Simulation summary

Task: estimate the DFT (r2SCAN) result for barium zirconium silicate (BaZrSi3O9) in P-6c2 (at 300 K).
Answer: lattice thermal conductivity 2.6 W/m·K, isotopically pure lattice thermal conductivity 2.7 W/m·K, lattice thermal conductivity κ_L for 100 nm grains 2.0 W/m·K, lattice heat diffusivity 1.4 mm²/s, C_V 1.92 MJ/(m³ K) and heat-capacity-weighted anharmonic linewidth (% of frequency) 1.9

Task: estimate the DFT (r2SCAN) result for Zn2Ge2As3P in C2 (at 300 K).
Answer: lattice thermal conductivity 19 W/m·K, isotopically pure lattice thermal conductivity 20 W/m·K, lattice thermal conductivity κ_L for 100 nm grains 7.5 W/m·K, lattice heat diffusivity 11 mm²/s, C_V 1.74 MJ/(m³ K) and heat-capacity-weighted anharmonic linewidth (% of frequency) 0.76

Q: What does r2SCAN+rVV10 give for CdI2-type magnesium iodide (at 300 K)?
A: The κ_ph ∥ a is 3.8 W/m·K, the κ_L along b is 3.8 W/m·K and the lattice thermal conductivity along the c axis is 0.71 W/m·K.

Task: estimate the r2SCAN+rVV10 result for cobalt niobium sulfide (CoNb2S6) in P-1 (at 600 K).
Answer: lattice thermal conductivity 4.3 W/m·K, isotopically pure lattice thermal conductivity 4.4 W/m·K, lattice thermal conductivity κ_L for 100 nm grains 3.6 W/m·K, lattice heat diffusivity 2.1 mm²/s, C_V 2.10 MJ/(m³ K) and heat-capacity-weighted anharmonic linewidth (% of frequency) 2.1

Experiment gives LaF3 (P-3c1) a thermal conductivity of 5.4 W/(m K) (274 K) and a thermal conductivity of 5.1 W/(m K) (single crystal, along c).
Q: What does DFT (r2SCAN) give for tysonite lanthanum fluoride in P-3c1 (at 300 K)?
A: The κ_ph ∥ a is 1.4 W/m·K, the κ_L along b is 1.4 W/m·K and the lattice thermal conductivity along the c axis is 1.6 W/m·K.

Task: estimate the r2SCAN+rVV10 result for Se2F in P1 (at 300 K).
Answer: κ_ph ∥ a 0.51 W/m·K, κ_L along b 0.46 W/m·K and lattice thermal conductivity along the c axis 0.71 W/m·K

Q: What does r2SCAN+rVV10 give for Li2BeSiTe4 in I-4 (at 600 K)?
A: The lattice thermal conductivity is 2.7 W/m·K, the isotopically pure lattice thermal conductivity is 2.7 W/m·K, the lattice thermal conductivity κ_L for 100 nm grains is 1.8 W/m·K, the lattice heat diffusivity is 1.8 mm²/s, the C_V is 1.48 MJ/(m³ K) and the heat-capacity-weighted anharmonic linewidth (% of frequency) is 5.7.

Task: estimate the DFT (r2SCAN) result for CaB2C2 in I4/mcm (at 300 K).
Answer: lattice thermal conductivity 35 W/m·K, isotopically pure lattice thermal conductivity 39 W/m·K, lattice thermal conductivity κ_L for 100 nm grains 25 W/m·K, lattice heat diffusivity 16 mm²/s, C_V 2.14 MJ/(m³ K) and heat-capacity-weighted anharmonic linewidth (% of frequency) 0.52

Task: estimate the r2SCAN+rVV10 result for barium magnesium arsenide (Ba3Mg2As4) in C2/m (at 600 K).
Answer: lattice thermal conductivity 1.1 W/m·K, isotopically pure lattice thermal conductivity 1.1 W/m·K, lattice thermal conductivity κ_L for 100 nm grains 0.94 W/m·K, lattice heat diffusivity 0.82 mm²/s, C_V 1.40 MJ/(m³ K) and heat-capacity-weighted anharmonic linewidth (% of frequency) 3.4

Task: estimate the r2SCAN+rVV10 result for AgGaSiSe4 in I-4 (at 600 K).
Answer: lattice thermal conductivity 1.1 W/m·K, isotopically pure lattice thermal conductivity 1.1 W/m·K, lattice thermal conductivity κ_L for 100 nm grains 0.79 W/m·K, lattice heat diffusivity 0.64 mm²/s, C_V 1.68 MJ/(m³ K) and heat-capacity-weighted anharmonic linewidth (% of frequency) 4.6

Q: What does r2SCAN+U give for zinc cobalt oxide (Zn2CoO4) in P4122 (at 300 K)?
A: The κ_ph ∥ a is 12 W/m·K, the κ_L along b is 12 W/m·K and the lattice thermal conductivity along the c axis is 14 W/m·K.

Q: What does DFT (r2SCAN) give for indium iridium oxide (In6IrO12) in R-3 (at 600 K)?
A: The lattice thermal conductivity is 2.1 W/m·K, the isotopically pure lattice thermal conductivity is 2.1 W/m·K, the lattice thermal conductivity κ_L for 100 nm grains is 1.8 W/m·K, the lattice heat diffusivity is 0.67 mm²/s, the C_V is 3.16 MJ/(m³ K) and the heat-capacity-weighted anharmonic linewidth (% of frequency) is 7.1.

In experiments on Ge2TeSe (alloy, R3m), the thermal conductivity is 1 W/(m K) (300 K, less the electrons' part).
Q: What does r2SCAN+rVV10 give for Ge2TeSe in Pmc21 (at 300 K)?
A: The lattice thermal conductivity is 2.0 W/m·K, the isotopically pure lattice thermal conductivity is 2.0 W/m·K, the lattice thermal conductivity κ_L for 100 nm grains is 1.8 W/m·K, the lattice heat diffusivity is 1.2 mm²/s, the C_V is 1.59 MJ/(m³ K) and the heat-capacity-weighted anharmonic linewidth (% of frequency) is 3.6.

Q: What does r2SCAN+U give for Ni2P5O15 in P2/c (at 600 K) (remark: metallic, and in good metals electrons carry most of the heat; the lattice part leaves out scattering by electrons, so may be too high)?
A: The lattice thermal conductivity is 1.2 W/m·K, the isotopically pure lattice thermal conductivity is 1.2 W/m·K, the lattice thermal conductivity κ_L for 100 nm grains is 1.2 W/m·K, the lattice heat diffusivity is 0.42 mm²/s, the C_V is 2.94 MJ/(m³ K) and the heat-capacity-weighted anharmonic linewidth (% of frequency) is 6.5.

Q: What does r2SCAN+U give for strontium chromium tin oxide (SrCr2SnO6) in R3 (at 300 K)?
A: The κ_ph ∥ a is 12 W/m·K, the κ_L along b is 12 W/m·K and the lattice thermal conductivity along the c axis is 10 W/m·K.

Task: estimate the DFT (r2SCAN) result for zinc beryllium selenide (ZnBeSe2) in Pmn21 (at 600 K).
Answer: κ_ph ∥ a 9.3 W/m·K, κ_L along b 6.8 W/m·K and lattice thermal conductivity along the c axis 7.7 W/m·K